Computed values

We ran r2SCAN+SOC on conduction-band electrons in Li-Ir-In compound Li$_{2}$IrIn in F-43m (remark: The undoped crystal's own electrons and holes change the coefficient by 10 μV/K or more up to 10²¹ per cm³ at 300 K, up to 10²¹ at 600 K and up to 10²¹ at 900 K, and the second set's often at heavier doping and lower temperature too. Those values hang on the overlap, and on giving electrons and holes the same relaxation time. HSE06 gives these bands no gap) and found that its max. power factor/τ (T = 300 K) is 1.7 ×10¹⁰ W/(m K² s), its max. power factor/τ (T = 600 K) is 7.0 ×10¹⁰ W/(m K² s) and its max. power factor/τ (T = 900 K) is 16 ×10¹⁰ W/(m K² s).
When Ag2HgSiSeS3 in Cm is calculated with r²SCAN (remark: signs depend on the cell's orientation), the lattice contribution to the linear electro-optic coefficient r$_{11}$ is -4.79 pm/V, the lattice contribution to the linear electro-optic coefficient r$_{42}$ is 5.59 pm/V, the lattice contribution to the linear electro-optic coefficient r$_{13}$ is -4.34 pm/V, the lattice contribution to the linear electro-optic coefficient r$_{23}$ is 4.30 pm/V, the lattice contribution to the linear electro-optic coefficient r$_{51}$ is -3.27 pm/V and the lattice contribution to the linear electro-optic coefficient r$_{31}$ is -0.50 pm/V.
When disilver hydrogen phosphate in P3$_{1}$12 is calculated with r²SCAN, the E above hull is 4 meV atom⁻¹, the atomisation energy per atom is 4.21 eV/atom and the volumetric mass density is 5.21 g cm⁻³.
When ceria (ceric oxide) in Fm-3m is calculated with HSE, the bulk modulus B is 209 GPa. When it is measured, the bulk modulus is 202 GPa (cubic fluorite, high-pressure powder XRD).
When a (100) slab of hafnium niobium antimonide Hf$_{2}$NbSb in P4/mmm (terminated by 2 Hf over NbSb) is calculated with r²SCAN, the vacuum work function is 3.70 eV.
When the (001) surface of GdVO3 in Pnma (5.3 Å film) is calculated with PBEsol+DMFT (remark: not the ground state), the largest persistent d-electron local moment in the paramagnet is 1.876 μB and the maximum short-time (τ = 0) d-shell moment is 2.120 μB.
We ran r²SCAN on the Pd-Ag-Ga compound Pd$_{4}$Ag$_{3}$Ga in I4/mmm and found that its density of states at the Fermi energy is 0.22 per eV per atom.
When C2A in Ima2 is calculated with r2SCAN with the gap of HSE06, with independent particles, the largest principal value of the long-wavelength refractive index n$_{∞}$ is 1.76 and the E$_{0}$ (Wemple-DiDomenico model) is 11.8 eV.
We ran r2SCAN+U+rVV10 on the nickel tin fluoride NiSn$_{2}$F$_{6}$ in P-3 and found that its E above hull is 95 meV atom⁻¹, its volumetric mass density is 5.44 g cm⁻³ and its energy of formation including the spin-orbit interaction is -2.279 eV/atom.
We ran HSE on the niobium vanadium nitride NbVN in P4/nmm (remark: without LO-TO splitting) and found that its ω$_{max}$(Γ) is 569 cm-1.
We ran r²SCAN on ordered TiTa$_{2.5}$Nb$_{2.5}$ in C2/m and found that its n(Ti 3d) per atom summed over filled states is 2.8, its barycentre of the filled part of the Ti 3d band referenced to the Fermi energy is -1.19 eV, its n(Ta 5d) per atom summed over filled states is 4.0, its barycentre of the filled part of the Ta 5d band referenced to the Fermi energy is -1.69 eV, its n(Nb 4d) per atom summed over filled states is 4.4 and its barycentre of the filled part of the Nb 4d band referenced to the Fermi energy is -1.67 eV.
We ran GGA-PBEsol on the Nb-Ru-Mo compound Nb$_{2}$RuMo$_{4}$ in R3m and found that its lowest optical phonon frequency at Γ (imaginary shown as negative) is 155.6 cm-1, its ρ$_{ph}$(300 K) in the ab plane is 31.37 μΩ·cm, its c-axis ρ$_{e}$-ph at 300 K is 27.21 μΩ·cm, its electron-phonon interaction constant lambda is 0.589 and its electron mean free path (EMFP) at 300 K is 4.414 nm.
We ran r²SCAN on Ga2O3 in Pbcn and found that its elastic stiffness C44 is 83.5 GPa, its elastic stiffness C55 is 120 GPa and its elastic stiffness C66 is 127 GPa.
We ran Boltzmann equation in r2SCAN, with Mg's mass set to 65.4 on trirutile magnesium antimonate (temperature: 300, grain: 50, mass of: Mg, mass: 65.4) and found that its average lattice thermal conductivity at 300 K (BTE, r2SCAN) with the atomic mass of one element changed is 31.21 W/(m K), its largest eigenvalue of κ$_{lat}$ (r2SCAN, phonon BTE, T = 300 K, one element's mass altered) is 34.86 W/(m K), its lowest directional κ$_{L}$ at 300 K (r2SCAN, phonon BTE, mass of one element altered) is 29.38 W/(m K), its ratio of κ$_{ph}$ along the most conductive direction to that along the least conductive at 300 K with one element assigned a different mass (Boltzmann transport, r²SCAN meta-GGA) is 1.19, its direction-averaged κ$_{L}$ at 300 K without isotope scattering (r2SCAN phonon BTE, modified atomic mass for one element) is 32.24 W/(m K) and its r²SCAN BTE mode-averaged phonon linewidth normalized by frequency at 300 K with mass substitution on one element is 0.78 %.
When the zinc thallium tin phosphide ZnTl$_{2}$SnP$_{4}$ in I-42m is calculated with r2SCAN+SOC, the volume is 24.8 A^3/atom.
We ran r²SCAN on Sr$_{2}$CoGeO$_{6}$(211) in P4/mmm and found that its specific surface energy is 0.95 J m-2.
We ran r2SCAN+U on the yttrium cobalt oxide Y$_{5}$Co$_{2}$O$_{12}$ in P1 (remark: without LO-TO splitting) and found that its ω$_{max}$(Γ) is 665 cm-1.
When SrB$_{4}$S$_{7}$(110) in Pmn2$_{1}$ (terminated by S over Sr, from the bulk band edges) is calculated with HSE, the surface IP is 6.13 eV.
We ran r²SCAN on Sr3Ni2Cu2P4 in P-3m1 and found that its nickel electric field gradient (V$_{zz}$) is 4.35 ×10²¹ V/m², its EFG asymmetry (Ni) is 0.00, its Ni quadrupolar coupling constant C$_{Q}$ (absolute value) is 17.0 MHz, its highest NQR transition frequency for Ni is 8.52 MHz, its copper electric field gradient (V$_{zz}$) is 11.5 ×10²¹ V/m² and its EFG asymmetry (Cu) is 0.00.
When Sr on InAlAs2(001) is calculated with r2SCAN with HSE06 band edges (remark: this method failed a lab check: a barrier's change between two contacts on one III–V crystal; this method failed a lab check: a barrier's change between two nitrides or other such compounds on Si or Ge), the n-type Schottky barrier height is 0.142 eV and the p-type Schottky barrier height is 1.22 eV.
When Ti$_{8}$Au$_{2}$C$_{3}$N$_{3}$ in P-3m1 is calculated with r²SCAN, the density of states at the Fermi energy is 0.22 per eV per atom.
We ran r²SCAN on the calcium cerium hafnium nitride Ca$_{3}$Ce$_{2}$HfN$_{6}$ in C2/m and found that its n(Ce 5d) per atom summed over filled states is 1.8, its centre of gravity of the occupied Ce 5d states with respect to the top of the valence band is -2.08 eV, its n(Ce 4f) per atom summed over filled states is 1.0, its centre of gravity of the occupied Ce 4f states with respect to the top of the valence band is -0.78 eV, its n(Hf 5d) per atom summed over filled states is 2.1 and its centre of gravity of the occupied Hf 5d states with respect to the top of the valence band is -2.08 eV.
When Zr3C2 in P4/mbm is calculated with GGA-PBEsol, the volume is 13.2 A^3/atom.
When the barium calcium bismuth oxide Ba$_{3}$CaBi$_{2}$O$_{9}$ in P-3m1 is calculated with r²SCAN, the bulk/shear modulus ratio is 1.64, the longitudinal speed of sound is 5.32 km s⁻¹, the shear wave velocity is 3.08 km s⁻¹, the average elastic wave velocity v$_{m}$ is 3.42 km s⁻¹, the Debye temperature θ$_{D}$ is 406 K and the minimal lattice thermal conductivity (k$_{min}$) is 1.0 W/(m K).
When the thallium strontium telluride Tl$_{2}$SrTe$_{2}$ in R-3m is calculated with rev-vdW-DF2, the total magnetic moment per atom is 0.00 Bohr magnetons per atom.
When Co2Hf2NbN5 in C2/m is calculated with r²SCAN, the formation energy from the elements is -1.06 eV/atom.
When the Yb-Fe-Al compound YbFe$_{2}$Al$_{10}$ in Cmcm is calculated with r²SCAN, the shortest Fe–Al distance is 2.49 Å, the smallest aluminum–aluminum separation d$_{min}$ is 2.54 Å and the shortest Yb–Al distance is 3.07 Å.
We ran r²SCAN on AgMgZnF6 in C2/c and found that its zinc electric field gradient (V$_{zz}$) is -5.83 ×10²¹ V/m², its EFG asymmetry (Zn) is 0.39, its Zn quadrupolar coupling constant C$_{Q}$ (absolute value) is 17.2 MHz and its highest NQR transition frequency for Zn is 5.02 MHz.
We ran HSE on Li on Zn's site in Hg3ZnS4 in P-43m and found that its (+/−) defect level above the top of the valence band is 0.26 eV and its (+/−) defect level below the bottom of the conduction band is 0.78 eV.
We ran r2SCAN+rVV10 on mercury(II) sulfide in Pm-3n and found that its sulfur electric field gradient (V$_{zz}$) is 2.93 ×10²¹ V/m², its EFG asymmetry (S) is 0.00, its S quadrupolar coupling constant C$_{Q}$ (absolute value) is 4.92 MHz and its highest NQR transition frequency for S is 2.46 MHz.
When orthorhombic trilithium hexafluoroferrate (at 300 kelvin) is calculated with r2SCAN+U, the median phonon MFP for thermal transport is 8.9 nm, the median group velocity of heat-carrying phonons is 2.8 km s⁻¹ and the median lifetime of the phonons responsible for heat conduction is 2.9 ps.
When ordered In$_{0.5}$Al$_{0.5}$Sb in R3m is calculated with r2SCAN and r2SCAN+rVV10 (remark: signs depend on the cell's orientation), the lattice contribution to the linear electro-optic coefficient r$_{33}$ is 0.82 pm/V, the lattice contribution to the linear electro-optic coefficient r$_{22}$ is -0.61 pm/V, the lattice contribution to the linear electro-optic coefficient r$_{51}$ is -0.31 pm/V and the lattice contribution to the linear electro-optic coefficient r$_{13}$ is -0.58 pm/V.